First-principles data

DFT (r2SCAN) gives Ba2CaMg16 (space group R3m) a V/N of 28 Å³ per atom.
vdW-DF2 predicts that Bi2MnTe4 (space group R-3m) has an incompressibility of 24 GPa.
r2SCAN+U+rVV10 predicts that Fe2CaCl8 (space group C2/c, monoclinic) has a calcium electric field gradient (V_zz) of -0.192 ×10²¹ V/m², a Ca quadrupolar asymmetry parameter η_Q of 0.63, a magnitude of the Ca quadrupole coupling constant of 0.189 MHz, a highest Ca NQR frequency of 0.039 MHz, an iron electric field gradient (V_zz) of -4.59 ×10²¹ V/m² and a Fe quadrupolar asymmetry parameter η_Q of 0.50.
r2SCAN+DMFT at 600 K, paramagnetic predicts that copper(II) pyroarsenate (Cu2As2O7) (space group Fdd2, orthorhombic) (double counting: following, kelvin: 600) has an E_g (DMFT, paramagnetic) of 4.0 eV, a maximum persistent local moment μ_loc (one Cartesian component, paramagnetic DMFT) of 0.89 μB and a largest equal-time local moment along one axis in DMFT of 0.95 μB.
r2SCAN+rVV10 predicts that Ru2Y3 (space group I4/mmm, tetragonal) has a second-order elastic constant C11 of 185 GPa, a second-order elastic constant C12 of 35.5 GPa, a second-order elastic constant C13 of 47.1 GPa, a second-order elastic constant C33 of 98.1 GPa, a second-order elastic constant C44 of 29.1 GPa and a second-order elastic constant C66 of 27.0 GPa.
r2SCAN+U shifted to the HSE06 gap predicts that Ca3MnFe2O8 (space group P21) has a static refractive index n(0) of 2.22, a high-frequency relative permittivity of 4.93, a real refractive index (589 nm) of 2.36, a double refraction at long wavelengths of 0.020, an optical birefringence at 589 nm of 0.015 and an Abbe no. of 10.
r2SCAN+rVV10 predicts that VBi2Na3Se6 (space group C2/m, monoclinic) has an electron DOS effective mass of 4.7 m_0, a conduction band effective density of states N_c at 300 K of 2.6e+20 cm^-3, an energy offset of the next same-spin conduction band of 0.98 eV, a ΔE from CBM to opposite-spin CBM of 1.21 eV, a hole effective mass m_h* of 0.87 m_0 and a m_h* (DOS) of 0.97 m_0.
DFT (r2SCAN) predicts that PaTc2Al (space group P4/mmm) has a calculated E_g of 0.0 eV.
DFT (r2SCAN) predicts that PdEu2BaO5 (space group P4/mbm, tetragonal) (at 300 K) has a median mean free path of heat carriers of 7.1 nm, a median speed of heat-carrying phonons of 2.3 km/s and a thermal-conductivity-weighted median phonon lifetime of 3.4 ps.
DFT (r2SCAN) predicts that AlRuSc4 (space group F-43m, cubic) has a real part of the dielectric constant at a wavelength of 633 nm of 2.5 and an ε″(633 nm) of 23.
r2SCAN with HSE06 band edges gives an In vacancy in InAuS (space group P21/c, monoclinic) a (+/0) level relative to the valence band maximum of 0.30 eV and a (+/0) level's depth below the conduction band minimum of 1.08 eV.
r2SCAN+rVV10 gives C14H16FeN2O6 (space group P21/c, monoclinic) a T_CW of -1.6 K.
GAM predicts that LaRh3Al2 (space group P6/mmm) has a softest optical mode frequency at q = 0 (negative if unstable) of 47.95 cm⁻¹.
DFT (r2SCAN) predicts that MoSrON2 (space group P21/c, monoclinic) has a V/N of 13 Å³ per atom.
hybrid DFT (HSE06) gives amorphous Si2N2O (remark: a learned potential made the glass) a calculated energy gap including localized tail states of 4.68 eV.
r2SCAN+rVV10 predicts that PbMgSn2Br8 (space group P2/m) has an electron m* at 13° relative to [101] of 0.34 m_0, an electron effective mass along the b axis of 0.81 m_0 and an electron m* at 16° relative to [10−1] of 1.1 m_0.
DFT (r2SCAN) gives InAl2CrS6 (space group C2/c) an In 5s orbital occupancy per atom of 0.9, an occupied In 5s band centre relative to the VBM of -6.38 eV, an In 5p orbital occupancy per atom of 1.5, an Al 3p orbital occupancy per atom of 1.6, a Cr 3d orbital occupancy per atom of 4.6 and an occupied Cr 3d band centre relative to the VBM of -2.19 eV.
rev-vdW-DF2 gives Ge4Sb2S7 (space group R-3m, rhombohedral) a m_e* of 0.22 m_0.
DFT (r2SCAN) gives Ba deposited on Cd2SeTe (110) a specific interfacial energy of -3.56 J/m2.
DFT (r2SCAN) predicts that Rh5NbTi4 (space group P4/mmm, tetragonal) (remark: metallic, and in good metals electrons carry most of the heat) has a ratio of bulk modulus to shear modulus of 3.01, a longitudinal acoustic velocity of 5.81 km/s, a transverse wave speed c_T of 2.78 km/s, an average sound velocity of 3.13 km/s, a characteristic Debye temperature Θ of 379 K and a minimum phonon thermal conductivity of 1.0 W m-1 K-1.
r2SCAN+rVV10 predicts that Ga3Bi5Cl12 (space group R-3c, rhombohedral) has a modulus of elasticity in shear of 5.5 GPa, a Young modulus of 15.1 GPa, a Poisson ratio (ν) of 0.37, a density of 4.67 g/cm³, a modulus of hydrostatic compression of 19.9 GPa and a universal anisotropy factor A_U of 1.7.
DFT (r2SCAN) predicts that ZnFeTa (space group R-3m, rhombohedral) has a DOS(E_F) of 0.48 per eV per atom.
r2SCAN+rVV10 predicts that ZrAgCsTe3 (space group P21/m, monoclinic) has a V/N of 34 Å³ per atom.
DFT (r2SCAN) gives Ga8Ir3Tb3 (space group Immm, orthorhombic) a density of 10.65 g/cm³, an energy relative to the most stable decomposition products of 59 meV/atom and a DOS(E_F) of 0.44 per eV per atom.
DFT (r2SCAN) predicts that potassium metaaluminate (KAlO2) (space group P63/mmc, hexagonal) (remark: without LO-TO splitting) has an ω_max(Γ) of 792 cm⁻¹.
DFT (r2SCAN) predicts that LiBO2 (space group P21/c) has a V/N of 9 Å³ per atom. Experiment gives it a volume of 9.26 Å³/atom (diffraction).
DFT (r2SCAN) gives a (131)-oriented Zr5HfC5 surface (space group Cm, monoclinic) an E_surf of 1.9 J/m2.
r2SCAN+rVV10 predicts that Y2CeRb3S6 (space group C2/m, monoclinic) has an energy above the hull (EAH) of 4 meV/atom, a cohesive energy of the solid of 4.99 eV per atom and a density of 3.81 g/cm³.
r2SCAN+rVV10 predicts that R-3m Bi2Te3(0001) on F-43m GaN(110) has a W_sep of 0.36 J/m2, a smallest cross-interface atomic separation of 2.95 angstrom and an interface dipole Δ of -0.37 eV.
r2SCAN+rVV10 predicts that Cs3GaSe3 (space group P21/c) has a m_e* of 0.33 m_0.
r2SCAN+rVV10 gives Fr5Pt3N3 (space group P-62m) a closest Pt–N contact distance of 1.88 angstrom and a closest Fr–N contact distance of 3.23 angstrom.
rVV10 predicts that a neutral H interstitial defect in CuNbSe2 (space group P63mc, hexagonal) (32-atom cell, from the pure elements) (remark: doubtful: it includes the strain energy of another functional's geometry) has a formation energy E_f of 0.7 eV.